Crystal	Symmetry	Case	Method	Remark	Result	lab value
PdNpCl6	C2/m	-	DFT-HSE06	-	calculated band gap 2.57 eV	-
MnPaF6	R-3	-	r2SCAN+U shifted to the HSE06 gap	-	refractive index at long wavelengths 1.44; electronic permittivity 2.07; refractive index at 589 nm 1.45; birefringence at long wavelengths 0.001; birefringence at 589 nm 0.001; Abbe number 58	-
MoAl3	C2/m	-	r2SCAN with spin–orbit coupling	The undoped crystal's own electrons and holes change the coefficient by 10 μV/K or more up to 10²⁰ per cm³ at 300 K, up to 10²¹ at 600 K and up to 10²¹ at 900 K, and the second set's often at heavier doping and lower temperature too. Those values, of which some even have their sign reversed, hang on the overlap, and on giving electrons and holes the same relaxation time. HSE06 gives these bands a gap of 0.09 eV	undoped Seebeck coefficient with scattering by density of states (300 K) -77 μV/K; undoped Seebeck coefficient with scattering by density of states (600 K) -68 μV/K; undoped Seebeck coefficient with scattering by density of states (900 K) -59 μV/K	-
Al3As2Sb	P3m1	-	DFT-r2SCAN	-	volume 25.0 Å³/atom	-
orthorhombic BiF3	-	-	DFT-r2SCAN	-	shear modulus 33.5 GPa; Young's modulus 85.0 GPa; Poisson ratio 0.27; density 7.94 g/cm³; hydrostatic bulk modulus 41.2 GPa; universal anisotropy index 3.8	BiF3 (cubic, Fm-3m): density = 8.3 g/cm³ (298 K)
La2Zn3Ge4	Cmce	-	DFT-r2SCAN	-	mean Bader basin volume (La) 22.0 Å³; mean Bader basin volume (Zn) 15.5 Å³; mean Bader basin volume (Ge) 23.2 Å³	-
Au2In2B	Immm	-	DFT-PBEsol	-	lowest optical phonon at the zone centre (negative if imaginary) -223.3 cm⁻¹	-
I4/mcm Ta5Si3(110) on Cmc21 Cs2S3(110)	-	-	r2SCAN+rVV10 with HSE06 band edges	this method failed a lab check: a barrier's change between two metals on one substrate	electron barrier 1.77 eV; hole barrier 0.650 eV	-
amorphous Si95Ti5 oxide	-	-	r2SCAN+rVV10	a learned potential made the glass; the cells have voids; this method failed its lab check; its conductivities tend to be low	Allen-Feldman thermal conductivity (100 K) 0.469 W/(m K); Allen-Feldman thermal conductivity (150 K) 0.651 W/(m K); Allen-Feldman thermal conductivity (200 K) 0.776 W/(m K); Allen-Feldman thermal conductivity (250 K) 0.867 W/(m K); Allen-Feldman thermal conductivity (400 K) 1.03 W/(m K); Allen-Feldman thermal conductivity (500 K) 1.09 W/(m K)	-
B2 YMg	Pm-3m	-	DFT (LDA)	-	elastic constant C33 58.0 GPa; elastic constant C44 41.9 GPa; elastic constant C66 41.9 GPa	C44 = 39 GPa
two-layer pseudowollastonite (CaSiO3)	-	-	DFT-HSE06	-	calculated least direct gap 6.61 eV	-
Cs2Te3	Cmc21	electrons	r2SCAN with spin–orbit coupling	The undoped crystal's own electrons and holes change the coefficient by 10 μV/K or more up to 10¹⁹ per cm³ at 900 K, and the second set's often at heavier doping and lower temperature too. Those values hang on the gap, and on giving electrons and holes the same relaxation time. r2SCAN usually makes a gap too narrow. HSE06 gives these bands a gap of 1.08 eV	Seebeck coefficient at 300 K (doping 1e+18 per cm³) -453 μV/K; Seebeck coefficient at 300 K (doping 1e+19 per cm³) -259 μV/K; Seebeck coefficient at 300 K (doping 1e+20 per cm³) -97 μV/K; Seebeck coefficient at 300 K (doping 1e+21 per cm³) -20 μV/K	-
MnP-type FeP	-	-	DFT-r2SCAN	-	largest spin moment within a sphere 1.17 μB; best other order less best altermagnet -38 meV per magnetic atom	ordered moment = 0.37 μB (MnP-type orthorhombic, helimagnetic, for Fe, neutron diffraction)
KMnOsO6	P312	-	DFT-r2SCAN	-	electron mass (in the ab plane) 5.7 m_e	-
LaSbTe(001) surface	P4/nmm	outermost layer Te, subsurface La	r2SCAN+rVV10	-	tensile surface stress averaged over directions 1.8 N/m	-
LuTa3O9	P21/m	F(i)	r2SCAN, against HSE06's band edges	-	defect's donor level, below the conduction-band bottom 2.84 eV; defect's acceptor level, above the valence-band top 2.09 eV; defect's deepest level, from the nearer band edge 2.09 eV	-
Mg2CdO3	P-3m1	Al(Mg)	DD-RSH-CAM	further charges may be stable	transition level above valence band (+1/0) 4.97 eV; transition level below conduction band (+1/0) 0.03 eV	-
MgDyAlPb2	P3m1	-	DFT-PBEsol	-	net magnetic moment 0.92 μB/atom	-
Hf2ZrVN4	Pmmm	-	DFT-HSE06	-	density of states within about 0.2 eV of the Fermi level 0.193 states/eV per atom; spin polarisation near the Fermi level -15.90 %; shear modulus (Hill average) 173.5 GPa; Young's modulus (Hill average) 426.3 GPa; largest spin moment on one atom 2.094 μB; Poisson's ratio (Hill average) 0.229	-
Sr2Ir2Ga2B	C2/m	-	DFT-r2SCAN	-	nearest neighbours (Ir–B) 1.93 Å; nearest neighbours (Ir–Ga) 2.48 Å; nearest neighbours (Sr–B) 2.94 Å	-
TlSbO3	P-31c	-	r2SCAN+rVV10 shifted to the HSE06 gap	-	refractive index at long wavelengths 2.07; electronic permittivity 4.29; refractive index at 589 nm 2.16; birefringence at long wavelengths 0.039; birefringence at 589 nm 0.045; Abbe number 16	-
ScGaTe3	Pnma	-	r2SCAN+rVV10 and r2SCAN	-	electron Frohlich coupling 0.513; electron polaron binding 14 meV; electron polaron mass 0.45 m_e; hole Frohlich coupling 0.555; hole polaron binding 15 meV; hole polaron mass 0.42 m_e	-
tetragonal spinel CdMn2O4	-	-	r2SCAN+U	without LO-TO splitting	highest zone-center phonon frequency 663 cm-1	-
K2BaMnV2O8	P-3m1	neutral V vacancy, 28-atom cell, from the pure elements	vdW-DF	doubtful: it includes the strain energy of another functional's geometry	formation energy 8.21 eV	-
TiSi2O6	C2/c	Nd(Ti)	r2SCAN with HSE06 band edges	further charges may be stable	zero phonon line (electron capture at charge 0) 3.44 eV; relaxation energy (electron capture at charge 0) 1.16 eV; mean phonon energy (electron capture at charge 0) 80 meV; lower bound on the Huang Rhys factor (electron capture at charge 0) 14.6; classical barrier to nonradiative capture (electron capture at charge 0) 1.12 eV; emission peak if radiative (electron capture at charge 0) 2.28 eV	-
ordered Mg0.5Zn0.5S	Pna21	(001) biaxial strain, ε = +0.5%	DFT-r2SCAN	-	static dielectric constant 7.4	-
Be3Zn5As4I4	P1	(011) surface, against: water	r2SCAN+rVV10	-	surface semilocal ionisation energy 5.50 eV; surface semilocal electron affinity 2.95 eV	-
BiAlWO6	P31c	N on O's site	the study of a defect in DD-RSH-CAM (with r2SCAN's lattice and size correction)	-	defect's donor level by DD-RSH-CAM, below the conduction-band bottom 2.85 eV; defect's acceptor level by DD-RSH-CAM, above the valence-band top 1.48 eV; defect's deepest level by DD-RSH-CAM, from the nearer band edge 1.48 eV	-
ordered AgTe0.5S1.5	Cc	positive charge carriers (holes)	r2SCAN with spin–orbit coupling	-	Seebeck coefficient at 600 K (doping 1e+18 per cm³) 732 μV/K; Seebeck coefficient at 600 K (doping 1e+19 per cm³) 534 μV/K; Seebeck coefficient at 600 K (doping 1e+20 per cm³) 338 μV/K; Seebeck coefficient at 600 K (doping 1e+21 per cm³) 158 μV/K	-
La4Zn3Sb8	I-42m	-	r2SCAN+rVV10	-	mean Bader basin volume (La) 23.3 Å³; mean Bader basin volume (Zn) 16.6 Å³; mean Bader basin volume (Sb) 33.3 Å³	-
CuClF2	P-1	-	r2SCAN+rVV10	-	nearest neighbours (Cu–F) 1.90 Å; nearest neighbours (Cl–Cl) 1.99 Å	-
TiIr3O8	Immm	-	DFT-r2SCAN	-	volume 10.6 Å³/atom	-